Calculated properties

Compound, Symmetry, experimental value, Functional, Remark, Result
NdP3O9, C2221, -, HSE06 hybrid DFT, 4f levels left out, calculated smallest direct gap 7.55 eV
C28H2O10N28S4, C2/m, -, HSE06+D3, -, calculated smallest direct gap 3.28 eV; density 1.82 g/cm3; E_compound − E_competing phases 475 meV per atom
K3Sm2ErSe6, C2/m, -, HSE06 hybrid DFT, 4f levels left out, calculated smallest direct gap 3.17 eV
LiBiCuSbS4, Pmn21, -, HSE06 hybrid DFT, -, calculated smallest direct gap 1.71 eV
Mn2WO7, P21/c, -, r²SCAN+U+rVV10, -, calculated smallest direct gap 1.26 eV
C9H9ClN4O, P-1, -, HSE06 hybrid DFT, -, calculated smallest direct gap 4.47 eV; calculated E_g^SOC 4.45 eV
Bi2NiSnO6, P21/c, -, HSE06 hybrid DFT, -, calculated smallest direct gap 3.92 eV; calculated E_g^SOC 3.50 eV
KLiCd3O4, Cm, -, r2SCAN meta-GGA, -, calculated smallest direct gap 1.14 eV
Cs(HF)(H2PO4), Pbca, -, HSE06 hybrid DFT, -, calculated smallest direct gap 7.49 eV; calculated E_g^SOC 7.48 eV
BeAlAsTe, R3m, -, HSE06 hybrid DFT, -, calculated smallest direct gap 2.79 eV
LiYPaSe4, Imma, -, r²SCAN+rVV10, -, calculated smallest direct gap 0.68 eV; calculated E_g^SOC 0.50 eV
CaMn2O6, C2/m, -, HSE06 hybrid DFT, -, calculated smallest direct gap 1.88 eV
CoSb2F8, C2/m, -, HSE06 hybrid DFT, -, calculated smallest direct gap 4.56 eV; calculated E_g^SOC 4.54 eV
AgAlO2, Pna21, "optical gap 2.95 eV (at an unstated temperature, on a powder)", HSE06 hybrid DFT, -, calculated smallest direct gap 2.64 eV; calculated E_g^SOC 2.35 eV
Sr2SeS, R-3m, -, HSE06 hybrid DFT, -, calculated smallest direct gap 3.73 eV
Ag2CdGeSe3S, Cm, -, HSE06 hybrid DFT, -, calculated smallest direct gap 1.06 eV
CaP2N4, Cc, -, GW (G0W0@r²SCAN), -, calculated smallest direct gap 6.10 eV; QP renormalization factor Z_VBM 0.80; QP weight at the CBM 0.84
Cs2CeAcS4, P2/m, -, r²SCAN+rVV10, -, calculated smallest direct gap 0.85 eV; calculated E_g^SOC 0.81 eV
As2Se2S, R3m, As2Se2S (amorphous): optical gap 1.94 eV, HSE06 hybrid DFT, -, calculated smallest direct gap 1.11 eV; calculated E_g^SOC 0.96 eV
RbCoZnH6, P312, -, HSE06 hybrid DFT, -, calculated smallest direct gap 4.01 eV; calculated E_g^SOC 3.31 eV
Tl2UBr5Cl, I4mm, -, HSE06 hybrid DFT, -, calculated smallest direct gap 3.10 eV
MgCd4S5, I-4, -, HSE06+D3, -, calculated smallest direct gap 2.66 eV; density 4.40 g/cm3; E_compound − E_competing phases 25 meV per atom
CuMoO3F2, P21/m, -, HSE06 hybrid DFT, -, calculated smallest direct gap 4.30 eV
Zn4Si2O7(OH)2·H2O, Imm2, -, revTPSS, -, calculated smallest direct gap 3.52 eV
uranyl oxide, C2/c, UO3 (P21): band gap 2.17 eV (experimental value quoted from Idriss), r2SCAN meta-GGA, -, calculated smallest direct gap 2.30 eV
3R-Lu2CCl2, -, -, HSE06 hybrid DFT, -, calculated smallest direct gap 1.85 eV; calculated E_g^SOC 1.68 eV
cobalt sesquioxide, R-3, Co2O3 (phase not stated): band gap 1.8 eV (approximate value), HSE06 hybrid DFT, -, calculated smallest direct gap 3.29 eV; calculated E_g^SOC 3.08 eV
KLiBe2F6, C2/c, -, HSE06 hybrid DFT, -, calculated smallest direct gap 10.08 eV; calculated E_g^SOC 10.08 eV
HfTe4, P21/m, -, HSE06 hybrid DFT, -, calculated smallest direct gap 0.74 eV; calculated E_g^SOC 0.41 eV
Tl2BiPuSe4, P2/m, -, r²SCAN+rVV10, -, calculated smallest direct gap 0.82 eV; calculated E_g^SOC 0.00 eV
chalcopyrite LISe, -, "LiInSe2 (Pna21): band gap 2.86 eV; LiInSe2 (orthorhombic, Pna21): band gap 2.86 eV (direct)", HSE06 hybrid DFT, -, calculated smallest direct gap 2.57 eV; calculated E_g^SOC 2.45 eV
SrYCr2O8, F222, -, HSE06 hybrid DFT, -, calculated smallest direct gap 1.73 eV